HSE06 hybrid DFT gives LiPrHf2N4 (space group Cmcm) (remark: 4f levels left out) a calculated band-gap energy of 0.81 eV.
HISS predicts that SrRuO4F (space group C2/m) (remark: doubtful) has a calculated band-gap energy of 2.18 eV.
MS-B86bl predicts that orthorhombic LaIrPt intermetallic (space group Imma, no. 74) (constrained to the LaIrNi lattice) has a calculated band-gap energy of 0.00 eV.
HSE06 hybrid DFT gives rhombohedral SSr2Te (space group R3m, no. 160) a calculated band-gap energy of 2.44 eV.
HSE06 hybrid DFT predicts that Tl2ReCl6 (space group Fm-3m) has a calculated band-gap energy of 2.67 eV.
HSE06 hybrid DFT gives NaCl-type GeTh a calculated band-gap energy of 0.00 eV.
r2SCAN meta-GGA predicts that rhombohedral iron silicide (Fe7Si3) (space group R-3m, no. 166) has a calculated band-gap energy of 0.00 eV.
HSE06 hybrid DFT predicts that monoclinic C4H12AlLi (space group P2_1/c, no. 14) has a calculated band-gap energy of 5.85 eV.
HSE06 hybrid DFT predicts that Tl3CeBi2S6 (space group C2/m) has a calculated band-gap energy of 1.62 eV.
r2SCAN meta-GGA predicts that pyrochlore KO6Os2 has a calculated band-gap energy of 0.00 eV. In experiments on it, the band gap is 0 eV (β-pyrochlore, a metal, no gap).
AM05 predicts that rock-salt strontium sulphide (space group Fm-3m, no. 225) has a calculated band-gap energy of 2.40 eV. As measured, SrS (Fm-3m) has a band gap of 4.3 eV (rock salt, indirect).
r²SCAN+U predicts that rhombohedral trinickel tellurate (space group R-3, no. 148) has a calculated band-gap energy of 2.74 eV. Experimentally, Ni3TeO6 (R3) has an optical gap of 2.6 eV (roughly, the onset of strong interband transitions, at 4.2 and 300 K, from optical transmittance, on a single crystal).